DFT results

Q: What does r²SCAN give for Mg2InPN4 (space group Pmn2_1, orthorhombic)?
A: The strongest infrared line is 815 cm-1, the strongest infrared line's intensity is 1596 km/mol, the total infrared intensity is 7945 km/mol and the highest polar longitudinal frequency is 980 cm-1.

Task: estimate the DD-RSH-CAM result for Sr2TeI2 (space group R-3m, rhombohedral).
Answer: calculated band gap 4.50 eV

Q: What does r2SCAN with HSE06 band edges give for Ag on Ni's site in AgNiSbS3 (space group P212121) (in the growth that favours it most)?
A: The formation energy with Fermi level at valence band top (charge -1) is 1.49 eV.

Task: estimate the r²SCAN result for a neutral Cr vacancy in Mn2Cr3FeO8 (space group R-3m, rhombohedral) (28-atom cell).
Answer: mean outward shift of the defect site's first shell of neighbours 0.192 Å and largest shift of a host atom 0.303 Å

Q: What does r²SCAN give for Mg3Hf2Zr2 (space group Cmmm, orthorhombic)?
A: The field gradient Vzz (Hf) is 4.87 ×10²¹ V/m², the field gradient's asymmetry (Hf) is 0.71, the quadrupole coupling size (Hf) is 397 MHz, the highest NQR line (Hf) is 80.5 MHz, the field gradient Vzz (Zr) is -2.09 ×10²¹ V/m² and the field gradient's asymmetry (Zr) is 0.94.

Q: What does r2SCAN+U give for CaV3O8 (space group C2/m, monoclinic)?
A: The shear modulus is 41 GPa and the Young's modulus is 102 GPa.

Task: estimate the r2SCAN+U result for BaFe(PO4)2 (space group C2/m, monoclinic).
Answer: states at the Fermi level per eV per atom of its element (Ba 5d) 0.026, states at the Fermi level per eV per atom of its element (Fe 3d) 0.32, states at the Fermi level per eV per atom of its element (P 3p) 0.005 and states at the Fermi level per eV per atom of its element (O 2p) 0.31

Task: estimate the r²SCAN result for Sc2Cu (space group Cmcm, orthorhombic).
Answer: states at the Fermi level per eV per atom of its element (Sc 3d) 1.11 and states at the Fermi level per eV per atom of its element (Cu 3d) 0.13

Task: estimate the r²SCAN result for MgAuGa (space group Pnma, orthorhombic).
Answer: formation energy -0.44 eV/atom

Q: What does r2SCAN+rVV10 shifted to the HSE06 gap give for NaMg2(SO3)2(OH)·H2O (space group P-1, triclinic)?
A: The refractive index at 589 nm (at 47° from b) is 1.57, the refractive index at 589 nm (at 44° from b) is 1.65 and the refractive index at 589 nm (at 19° from a) is 1.66.

Q: What does r2SCAN+U shifted to the HSE06 gap give for Co2FeGeO6 (space group R3)?
A: The refractive index at 589 nm (across c) is 2.41 and the refractive index at 589 nm (along c) is 2.35.

Task: estimate the the Boltzmann equation for a metal (r2SCAN, scaled by Ziman's formula, with PBEsol's spin-orbit correction) result for Sc3TaRu4 (space group Im-3m) (spin-orbit: if heavy).
Answer: phonon-limited resistivity at 77 K by Ziman's formula in r2SCAN, with any correction for spin-orbit coupling 0.59 μΩ cm

Task: estimate the MACE-MPA-0+D3(BJ) (machine-learned potential) result for In3GaSe4 (space group R3m).
Answer: lowest optical phonon at the zone centre (negative if imaginary) 17.80 cm⁻¹

Measurements on C20H10Cl2N2O2 (P-1) find a volume of 10.15 Å³/atom (93 K, diffraction).
Task: estimate the r2SCAN+rVV10 result for dichloroquinacridone (C20H10Cl2N2O2) (space group P-1, triclinic).
Answer: volume 10.0 Å³/atom

Task: estimate the r²SCAN result for RbCuMnS3 (space group P21/m).
Answer: magnetisation 0.27 T and spin polarisation at Fermi level 76 %

Q: What does r2SCAN+rVV10 shifted to the HSE06 gap give for indium monosulfide (InS) (space group C2/m, monoclinic)?
A: The refractive index at 589 nm (nearly perpendicular to the ab plane) is 3.03, the refractive index at 589 nm (along b) is 3.05 and the refractive index at 589 nm (at 5° from a) is 3.75.

Task: estimate the r²SCAN result for the 237Np Mössbauer spectrum of RbPb2NpI8 (space group P2/m).
Answer: isomer shift against NpAl2 (Np) 29 mm/s

Q: What does r2SCAN+rVV10 give for Ba3Bi5 (space group Fdd2)?
A: The resistivity times mean free path along worst axis is 88.0 ×10⁻¹⁶ Ω m².

Task: estimate the HSE06+D3 result for KAlTe2 (space group I4/mcm).
Answer: formation energy -0.93 eV/atom

Q: What does PET-OMat-S (machine-learned potential) give for Ta5Ru (space group C2/m, monoclinic) (+3% uniaxial strain along [010], other dimensions held)?
A: The lowest optical phonon at the zone centre (negative if imaginary) is 106.5 cm⁻¹.

Task: estimate the PBEsol + spin-orbit coupling result for ZrSi2-type hafnium digermanide.
Answer: plasma energy (a) 3.9 eV, plasma energy (b) 2.4 eV and plasma energy (c) 3.8 eV

Q: What does r2SCAN+rVV10 give for Tl2U2HfSe6 (space group C2/m)?
A: The electrons per atom (filled shells, Hf 5d) is 2.6, the electrons per atom (filled shells, Se 4p) is 4.5 and the band centre from the valence band top (filled shells, Se 4p) is -3.57 eV.

Task: estimate the r2SCAN+rVV10 with HSE06 band edges result for a Fe substitutional on Ga in Ba2YGaTe5 (space group Cmc2_1, orthorhombic) (in the growth that favours it most).
Answer: formation energy with Fermi level in mid gap 0.16 eV

Task: estimate the r2SCAN+rVV10 and r2SCAN result for Ag2GeTeS2 (space group Imm2) (remark: signs depend on the cell's orientation).
Answer: piezoelectric strain coefficient (d15) -6.2 pC/N, piezoelectric strain coefficient (d24) 16.0 pC/N, piezoelectric strain coefficient (d31) -7.6 pC/N, piezoelectric strain coefficient (d32) 5.7 pC/N and piezoelectric strain coefficient (d33) 3.3 pC/N